Simulation summary

crystal  symmetry  system  measured  method  remark  result
Sc2Se3  R-3m  sheet, thickness of 2 layers  -  r²SCAN+D3(BJ)  -  cleavage energy Ecl 0.34 J/m²
MgW2O6  Pmn2_1  -  -  HSE  -  max. abs. magnetic moment per W atom (within atomic spheres) 0.36 μB
BaLa2NiO5  Immm  -  -  HSE  -  high-frequency dielectric constant ε∞ 4.27; index of refraction (n) 2.07; birefringence Δn 0.050; below-bandgap Fresnel reflectance 0.121; electronic contribution to the polarizability 17.3 Å³ per formula unit
Y2WN4  Fddd  lattice parameters set to La2WN4 values  -  GGA-PBEsol  -  wavenumber of the lowest-lying optical phonon at the Brillouin zone centre (negative if imaginary) -51.37 cm^-1
TiVMnFe  F-43m  -  -  r²SCAN  -  closest Ti–Fe contact distance 2.59 angstrom; closest Ti–Mn contact distance 2.59 angstrom; closest V–Mn contact distance 2.59 angstrom
Ga2AsBi  R3m  -  -  revTPSS  -  calculated bandgap energy 0.00 eV
SrPdGa  P2_1/c  -  -  r²SCAN  -  volume per atom 23.8 Å^3/atom
Ba4As2O  I4mm  -  -  r²SCAN+rVV10  -  volume per atom 32.5 Å^3/atom
inverse perovskite Ca3SnO  -  +0.75% strain applied along the [111] axis  unstrained Ca3SnO (Pm-3m): volume = 22.59 Å³/atom (diffraction)  MACE-MPA-0 (machine-learned potential)  -  volume per atom 23.2 Å^3/atom
BaHf0.5Ge0.5O3/KNbO3 heterojunction, (001) orientation, at the in-plane lattice constant of KNbO3  -  -  -  a dielectric-dependent hybrid+SOC  this method failed a lab check: barrier for electrons  CBM of the second layer relative to the first layer -3.302 eV
BiCdO2Br  P2_1/m  -  -  r²SCAN+rVV10  -  hole effective mass along b 1.4 mₑ; hole eff. mass (2° from [10−1]) 1.4 mₑ; hole eff. mass (12° from [101]) 4.2 mₑ
open-framework Si (Si24)  -  -  -  r²SCAN  -  valence-band Fröhlich constant 0.017; polaron binding energy Ep (holes) 0.59 meV; m_pol (holes) 0.30 mₑ; mean polar LO phonon energy 35 meV
MoZn3  Pm-3m  -  -  r²SCAN  -  electric field gradient Vzz at Mo 0.00 ×10²¹ V/m²; electric field gradient Vzz at Zn 7.36 ×10²¹ V/m²; EFG asymmetry parameter η at the Zn site 0.00; Zn NQCC (absolute value) 21.7 MHz; highest-frequency Zn NQR line 6.52 MHz
HfTaB2  Amm2  -  -  r²SCAN  -  volume per atom 12.0 Å^3/atom
MgAuZn2  I4/mmm  (100) surface, t_film = 4.0 Å  -  vdW-DF2  doubtful: it includes the strain energy of another functional's geometry  γ_surf 0.84 J/m²
Ba3In4O9  R32  O vacancy defect, 9d (0.46, 0, 0), at the defect's most favourable chemical potentials  -  r²SCAN with HSE06 band edges  further charges may be stable; The perfect crystal gains by a distortion that a defect or a carrier set off in another calculation, so it is probably unstable at 0 K, and these numbers are for the undistorted form  defect formation energy E^f for a mid-gap Fermi level -0.84 eV
Li2YbPuF8  I-4  -  -  r²SCAN  -  calculated energy gap including spin-orbit interaction 0.00 eV
CrRu3  Pm-3m  -  -  PBEsol+DMFT  -  maximum long-time d-shell magnetic moment in the paramagnetic phase 0.530 μB; maximum instantaneous local moment of a d shell 2.160 μB; m*/m_band 1.336
C14H26MgO20S2  P-1  -  -  r²SCAN+rVV10  -  electron effective mass mn* (density of states) 12 mₑ; CB effective density of states at 300 K 9.9e+20 cm⁻³; energy separation between the two lowest conduction bands 0.03 eV; hole effective mass 6.7 mₑ; mdh* 7.9 mₑ; Nv at 300 K 5.6e+20 cm⁻³
As2S3  Pnma  -  As2S3 (amorphous): optical gap = 2.32 eV (298 K, Tauc gap)  DSH  -  calculated bandgap energy 1.76 eV
InGaAsSb  P4mm  -  -  optPBE-vdW  -  average DOS within approximately ±0.2 eV of the Fermi level 0.387 states/eV per atom; Fermi velocity averaged over the Fermi surface 7.539 10⁵ m/s
Cd5TeSe4  P3m1  -  -  r²SCAN and r²SCAN+rVV10  -  highest LO frequency of the IR-active modes 202 cm^-1
Na2HPO3  P21/c  electrons  -  r²SCAN+SOC  -  900 K Seebeck coefficient when doped to 1e+18 carriers per cubic centimeter -715 μV/K; 900 K Seebeck coefficient when doped to 1e+19 carriers per cubic centimeter -517 μV/K; 900 K Seebeck coefficient when doped to 1e+20 carriers per cubic centimeter -319 μV/K; 900 K Seebeck coefficient when doped to 1e+21 carriers per cubic centimeter -127 μV/K
HgZn3S4  Pmn2_1  holes  -  r²SCAN+SOC  -  600 K Seebeck coefficient when doped to 1e+18 carriers per cubic centimeter 653 μV/K; 600 K Seebeck coefficient when doped to 1e+19 carriers per cubic centimeter 456 μV/K; 600 K Seebeck coefficient when doped to 1e+20 carriers per cubic centimeter 267 μV/K; 600 K Seebeck coefficient when doped to 1e+21 carriers per cubic centimeter 114 μV/K